compound, symmetry, system, functional, remark, result, observed
LaOTeS2, No. 129, -, r²SCAN, -, magnitude of the O quadrupole coupling constant 0.604 MHz; O NQR frequency ν_NQR (highest line) 0.181 MHz; electric field gradient (EFG) V_zz at tellurium nuclei 21.3 ×10²¹ V/m²; EFG asymmetry parameter η at the Te site 0.00, -
PtRh3Ge4, No. 6, -, r²SCAN, -, R at λ = 450 nm 50 %; R at λ = 550 nm 51 %; R at λ = 633 nm 50 %; R at λ = 650 nm 50 %, -
Ca5Sb3O, I4/mcm, -, r2SCAN+rVV10, has imaginary modes, maximum imaginary frequency in the phonon spectrum (given as negative) -34 cm^-1; max. phonon frequency 443 cm^-1, -
AlNbHf2, No. 123, -, r²SCAN, -, wavelength of the reflectance dip 390 nm; reflectivity at the dip wavelength 48 %, -
K2TiF6, P63mc, -, r²SCAN, -, refractive index n_⊥ for polarisation normal to c 1.486; refractive index n_c (E ∥ c) 1.470, "K2TiF6 (P-3m1): refractive index = 1.475 (at 589 nm, in the basal plane, optical microscopy), refractive index = 1.456 (powder, at 589 nm, along c, grain immersion in white light)"
Ga2Pt4NiSc, No. 123, -, r²SCAN, -, Im ε_inter at ħω = 0.5 eV 31; Im ε_inter at ħω = 0.75 eV 32; Im ε_inter at ħω = 1 eV 40; Im ε_inter at ħω = 1.25 eV 38; Im ε_inter at ħω = 1.5 eV 34; Im ε_inter at ħω = 2 eV 22, -
CdZn7Se8, F-43m, interstitial H, DD-RSH-CAM, -, (+1/−1) CTL above the VBM 1.97 eV; (+1/−1) CTL below the CBM 0.86 eV, -
(100) NiSrGe3 surface, No. 107, t_film = 8.7 Å, TM, doubtful: it includes the strain energy of another functional's geometry, surface energy σ 1.02 J/m², -